Calculations on RuGa on 3C-SiC(110) with r2SCAN with HSE06 band edges (remark: this method failed its lab check) yield a Schottky barrier height for electrons of 0.50 eV and a Schottky barrier height for holes of 1.72 eV. With PBEsol+DMFT at 600 K with a fixed double counting, we obtain for Y3Ni6Ga2 in Im-3m a DMFT magnetic-ion character of the band-edge states (lesser of the two edge values, 0 if there is no gap or a broad band defines it) of 0.00 %. Calculations on orthorhombic KVO(PO4) (potassium vanadyl phosphate) in P2_12_12_1, orthorhombic with HSE06 hybrid DFT yield a largest sphere-integrated V moment magnitude of 0.71 μB. With r2SCAN+rVV10, we obtain for amorphous ZrO2-HfO2 (34 mol% HfO2, balance ZrO2) (remark: a learned potential made the glass) a glass-limit thermal conductivity at room temperature from Cahill's formula of 1.0 W/(m·K), a high-temperature minimum thermal conductivity (Cahill model) of 1.1 W/(m·K), a P-wave velocity VP of 5.42 km/s and a transverse sound velocity vt of 2.74 km/s. Calculations on cubic RuSeS in P2_13, cubic with r2SCAN meta-GGA yield a max. EO coefficient rij of 0.24 pm/V, a max. electro-optic FOM (n³r) of 14.3 pm/V, a largest electro-optic n³r normalised to the permittivity along the field of 0.74 pm/V and a refractive index n of 3.935. Calculations on monoclinic V8C3N2 in C2/m, monoclinic with r2SCAN meta-GGA yield a shear modulus of elasticity of 126 GPa, a tensile modulus of 322 GPa, a Poisson's coefficient ν of 0.28, a ρ_calc of 5.90 g/cm^3, a hydrostatic bulk modulus of 239 GPa and a universal anisotropy index A^U of 0.37. Calculations on monoclinic Ca2YbNbO6 in Pc, monoclinic with r2SCAN meta-GGA yield a magnetization M of 0.1 Bohr magnetons per atom. With r2SCAN+U shifted to the HSE06 gap, we obtain for monoclinic Li4MnHfO6 in C2, monoclinic a direct optical absorption onset E_onset at 1 μm⁻¹ of 4.34 eV, a theoretical E_onset − Eg of 0.32 eV, a direct optical absorption onset E_onset at 10 μm⁻¹ of 4.44 eV, a direct absorption coefficient at 589 nm of 0.00 per μm and a limiting efficiency of a 0.5-micrometre-thick solar cell based on the direct absorption spectrum of 0.0 %. With r2SCAN+rVV10, we obtain for EuCl2·2H2O in C2/c a saturation magnetization of 0.70 T. With r2SCAN meta-GGA, we obtain for arsenopyrite-type rhodium diantimonide (-1.2% strain applied along the [100] axis) an atomic volume of 22 A^3/atom. As measured, unstrained RhSb2 (P21/c) has a volume of 21.58 Å³/atom (diffraction). Calculations on monoclinic Cs8AuCl3 in C2/m, monoclinic with r2SCAN+rVV10 yield a cohesive energy of 2.33 eV per atom, a ρ_calc of 3.00 g/cm^3 and a spin-orbit-corrected formation energy per atom of -1.157 eV per atom. Calculations on n-type carriers in orthorhombic Te2SeO7 in Pmn2_1, orthorhombic with HSE06+SOC yield a thermoelectric power at 600 K and a carrier density of 1e+18 cm⁻³ of -734 μV K⁻¹, a thermoelectric power at 600 K and a carrier density of 1e+19 cm⁻³ of -536 μV K⁻¹, a thermoelectric power at 600 K and a carrier density of 1e+20 cm⁻³ of -339 μV K⁻¹ and a thermoelectric power at 600 K and a carrier density of 1e+21 cm⁻³ of -150 μV K⁻¹. Calculations on hexagonal niobium nitride (10-10) on cubic silver bromide (100) with r2SCAN+rVV10 (remark: this method failed a lab check: work of separation) yield a work of interfacial separation of 0.523 J/m^2. With HSE06 hybrid DFT, we obtain for triclinic Bi2Sb4O8Te in P-1, triclinic a lowest zone-centre optic mode frequency (negative when imaginary) of 21.04 1/cm. Calculations on DyAgZrS4 in Imma with r2SCAN meta-GGA yield a mean Bader basin volume V_Bader of Ag of 23.0 Å3, a mean Bader basin volume V_Bader of Dy of 15.6 Å3, a mean Bader basin volume V_Bader of Zr of 12.6 Å3 and a mean Bader basin volume V_Bader of S of 28.5 Å3. Calculations on ThMn12-type titanium beryllide with r2SCAN meta-GGA yield a Ti c-axis RMS displacement at 298 K of 0.059 angstrom, a √⟨u_⊥c²⟩ of Ti at 298 K of 0.054 angstrom, a Be c-axis RMS displacement at 298 K of 0.078 angstrom and a √⟨u_⊥c²⟩ of Be at 298 K of 0.073 angstrom.